formula & symmetry & system & expt. & theory & result \\
\hline
monoclinic IrTa2S6 & C2/m & - & - & r2SCAN+rVV10 & spectral extent of optical hyperbolicity 0.66 eV; ⟨ε_2^inter⟩ (800–2500 nm) 2.7 \\
monoclinic Al3V4Ti2 & C2/m & - & - & r²SCAN & Ti 3d PDOS per atom integrated over occupied states 3.0; barycentre of the filled part of the Ti 3d band referenced to the Fermi energy -1.60 eV; V 3d PDOS per atom integrated over occupied states 3.9; barycentre of the filled part of the V 3d band referenced to the Fermi energy -1.33 eV; Al 3p PDOS per atom integrated over occupied states 2.5; barycentre of the filled part of the Al 3p band referenced to the Fermi energy -2.78 eV \\
beta-InSe & - & +1.12% shear strain between [11-20] and [1-100] & unstrained InSe (P63/mmc): band gap = 1.34 eV (single crystal, 17 K, optical absorption edge) & HSE06+D3 & calculated E_gap 1.27 eV \\
hexagonal PdLuAs & P-62m & - & - & HSE06 with spin–orbit coupling & σ_a/τ (undoped, 300 K) 24 ×10¹⁸ per Ω m s; σ_a/τ (undoped, 600 K) 26 ×10¹⁸ per Ω m s; σ_a/τ (undoped, 900 K) 29 ×10¹⁸ per Ω m s; σ_c/τ (undoped, 300 K) 71 ×10¹⁸ per Ω m s; σ_c/τ (undoped, 600 K) 77 ×10¹⁸ per Ω m s; σ_c/τ (undoped, 900 K) 89 ×10¹⁸ per Ω m s \\
orthorhombic Ir2Zr3Sc & Pmc21 & - & - & r²SCAN & ε_2^inter(3 eV) 15; ε_2^inter(5 eV) 13 \\
tetragonal InPt2Ce2 & P4/mbm & - & - & r²SCAN & d(log moment)/d(log volume) 1.90; bulk modulus (K) 86.2 GPa \\
monoclinic Ba2GaO7H7 & C2/c & - & - & r²SCAN & cell volume per atom 10.9 Å^3/atom \\
orthorhombic ordered BiTe0.5S2.5 & Cmcm & - & - & r2SCAN+rVV10 & Bi 6s PDOS per atom integrated over occupied states 1.9; centre of gravity of the occupied Bi 6s states with respect to the top of the valence band -10.02 eV; Bi 6p PDOS per atom integrated over occupied states 2.2; Te 5s PDOS per atom integrated over occupied states 1.9; centre of gravity of the occupied Te 5s states with respect to the top of the valence band -11.60 eV; Te 5p PDOS per atom integrated over occupied states 3.1 \\